Computed values

At the r2SCAN meta-GGA level, AlIrRhZn (#216) (remark: metallic, and in good metals electrons carry most of the heat) shows an electronic heat conductivity λe at room temperature by the Wiedemann–Franz–Lorenz law of 260 W/(m K), a Pugh ratio (K/G) of 1.97, a longitudinal elastic wave velocity (vl) of 5.61 km/s, a shear sound velocity of 3.09 km/s, an average elastic wave velocity vm of 3.44 km/s, a Debye temperature of 432 K and a lower limit of lattice thermal conductivity of 1.2 W/(m K).
According to derived from HSE06, and from the study of self-trapping (r2SCAN, with the carrier's self-interaction removed), with any spin-orbit correction, CrVO4-type InPO4 (Cmcm) has a calculated conduction band minimum relative to the small hole polaron level, with any spin-orbit correction to Eg of 2.47 eV.
At the r2SCAN meta-GGA level, KS2Tm (#166) shows a ΔEf of -2.07 eV/atom.
According to DFT (PBEsol), CuHfSc (#107) (remark: without LO-TO splitting) has a highest optical phonon frequency at Γ of 196 cm⁻¹.
At the r2SCAN with HSE06 band edges level, Al at the Mg position in Cu2MgSe3SiTe (#8) (in the growth regime where the defect forms most readily) shows a formation energy at the VBM for charge state +1 of -0.04 eV, a formation energy at the VBM for charge state 0 of 1.47 eV, a formation energy at the VBM for charge state -1 of 3.53 eV, a formation energy at the VBM for charge state -2 of 5.51 eV and a formation energy at the VBM for charge state -3 of 7.72 eV.
At the LAK level, scheelite-type LuO4V (#88) (+2.25% shear, axes [001] and [100]) shows a calculated smallest valence-to-conduction band gap at the same k-point of 3.052 eV. In experiments on unstrained LuO4V (I41/amd), the band gap is 3.87 eV (luminescence excitation spectra).
According to r2SCAN meta-GGA, Nb3Pd (#65) has an incompressibility of 187 GPa.
According to r2SCAN meta-GGA, CuIn2LaPd4 (#166) has a volume-normalised absorption cross-section of a small spherical particle in water over 400–700 nm of 26 μm²/μm³ and a volume-normalised absorption cross-section of a small spherical particle in water over 700–1350 nm of 4.0 μm²/μm³.
According to r2SCAN meta-GGA, Ba3O6PtZn (#167) has a Pugh ratio (K/G) of 2.78, a longitudinal elastic wave velocity (vl) of 4.67 km/s, a shear sound velocity of 2.30 km/s, an average elastic wave velocity vm of 2.59 km/s, a Debye temperature of 309 K and a lower limit of lattice thermal conductivity of 0.83 W/(m K).
At the r2SCAN meta-GGA level, Ca2Al3GaTe8 (C2) shows a ⟨d⟩ from the Ca site to its 4 NNs of 3.166 Å.
At the r2SCAN+U level, LiO7P2V (#4) shows a Curie transition temperature of 6.5 K, a T_MFA of 8.5 K, a Curie–Weiss temperature of 8.5 K, a bandwidth of the spin-wave dispersion of 3.4 meV, a spin-wave stiffness constant D of 11 meV Å² and an exchange stiffness A of 0.07 pJ/m.
At the r2SCAN with HSE06 band edges level, Cl at the O position in Ba5FO12V3 apatite (12i site, fractional coordinates 0.09, 0.35, 0.58, growth regime where this defect forms most readily) (remark: further charges may be stable) shows a formation energy at the VBM for charge state 0 of 2.17 eV.